Simulation summary

[r²SCAN+rVV10 with HSE06 band edges] indium formate in P63, #173, Vac(H), Wyckoff 6c, x = 0.2, y = 0.7, z = 0.79, at equilibrium with the competing phases the host would decompose into: formation energy with Fermi level at valence band top (charge +1) = -2.37 eV, formation energy with Fermi level at valence band top (charge -1) = 5.33 eV
[r²SCAN] RbIn4I5 in I4/m, +2.25% biaxial strain in the (001) plane: lowest optical phonon at the zone centre (negative if imaginary) = 14.97 cm⁻¹
[r²SCAN+rVV10] vacancy-ordered double perovskite Rb2RuCl6: formation energy = -1.58 eV/atom
[r²SCAN] SrPdIn2 in Cmcm: elastic constant (C44) = 24.0 GPa, elastic constant (C55) = 48.8 GPa, elastic constant (C66) = 24.4 GPa
[HSE] calcium orthotellurate in P21/c, #14, H(i): transition level above valence band (+1/-1) = 3.98 eV, transition level below conduction band (+1/-1) = 1.48 eV
[r²SCAN] Er3B5O12 in Pmna, #53 (remark: 4f levels left out): energy above hull = 10 meV/atom, density = 6.79 g/cm³
[HSE] KZnAs in P63/mmc: calculated least direct gap = 1.24 eV, calculated band gap with spin-orbit coupling = 1.16 eV
[r²SCAN+rVV10] KGdGeS4 in P21, #4, for T = 300 K: median free path (heat carriers) = 18 nm, median speed (heat carriers) = 2.1 km/s, median lifetime (heat carriers) = 7.7 ps
[r²SCAN+rVV10] Ba2ZnS3 in Pnma, #62, for T = 600 K: lattice thermal conductivity = 1.1 W/(m K), isotopically pure lattice thermal conductivity = 1.1 W/(m K), lattice thermal conductivity in 100 nm grains = 0.89 W/(m K), lattice thermal diffusivity = 0.68 mm²/s, isochoric heat capacity = 1.55 MJ/(m³ K), heat capacity weighted anharmonic linewidth percent of frequency = 4.9
[r²SCAN with HSE06 band edges] monoclinic aluminium niobate in C2/m, #12, O(i), in the growth environment that most promotes this defect: formation energy with Fermi level in mid gap = 2.44 eV
[HSE] SrMnO2I in Cmcm, #63: sizes of the largest moments within atomic spheres (Mn) = 3.25 μB
[r²SCAN] CuGa5S8 in P-42m, #111: highest phonon frequency = 405 cm-1, highest longitudinal phonon frequency at gamma = 398 cm-1, mean phonon frequency = 226 cm-1, Debye temperature of the mean phonon frequency = 434 K, widest phonon gap = 11 cm-1, zero point energy = 42.1 meV/atom
[r²SCAN] Nb2FeNi3 in P63/mmc, #194: magnetisation = 0.61 T, spin polarisation at Fermi level = 45 %
[r²SCAN] Na2GdF6 in P321: mean Bader basin volume (Na) = 8.2 Å³, mean Bader basin volume (Gd) = 13.1 Å³, mean Bader basin volume (F) = 13.9 Å³
[r²SCAN+U] Mo(PO4)F in C2/m: highest phonon frequency = 1232 cm-1, highest longitudinal phonon frequency at gamma = 1230 cm-1, mean phonon frequency = 467 cm-1, Debye temperature of the mean phonon frequency = 895 K, widest phonon gap = 284 cm-1, zero point energy = 86.8 meV/atom
[r²SCAN] orthorhombic barium orthosilicate: band gap's slope at 300 K = -1.19 meV/K, band gap's zero point shift = -534 meV, band gap's shift at 300 K = -757 meV, band gap's change from 0 to 300 K = -223 meV, mean electronic permittivity = 3.30
[r²SCAN with HSE06 band edges] Mg2SnGeN4 in Pmn21, O on N's site, site 2a at 0 0.67 0.64: transition level above valence band (+1/0) = 2.70 eV, transition level below conduction band (+1/0) = 0.03 eV
[r²SCAN+rVV10] A15 Cr3Si(110)/β-Mo2N(101): work of separation = 5.80 J/m², shortest distance across = 2.01 Å, contact potential = 0.57 eV
[r²SCAN+U] Ba2CrAmO6 in Fm-3m: mean electron effective mass = 2.00 m_e
[DFT-LDA] CuClI in P-1, #2, P-1 configuration, 54% heteroatomic pairs: density of states within about 0.4 eV of the Fermi level = 0.556 states/eV per atom
[r²SCAN] CoMn5S8 in F-43m, #216: states at the Fermi level per eV per atom of its element (Co 3d) = 0.85, states at the Fermi level per eV per atom of its element (Mn 3d) = 0.36, states at the Fermi level per eV per atom of its element (S 3p) = 0.31
[PBEsol+SOC] silver indium telluride in R3m, #160: density of states within about 0.2 eV of the Fermi level = 0.171 states/eV per atom, mean Fermi velocity = 2.955 10⁵ m/s
[r²SCAN+rVV10] Ba2MgIr2 in Immm, #71 (remark: the magnetic order is undecided): largest atomic moment = 0.19 μB, magnetisation = 0.00 T, size of the spin polarisation at Fermi level = 0.00 %, lead of parallel spins over the best other order = -1.2 meV per magnetic atom
[HSE] Pb2SeTe in R-3m, #166: calculated band gap = 0.88 eV; vs experimental value: PbSe0.5Te0.5 (alloy, Fm-3m): band gap 0.3 eV (300 K, optical gap)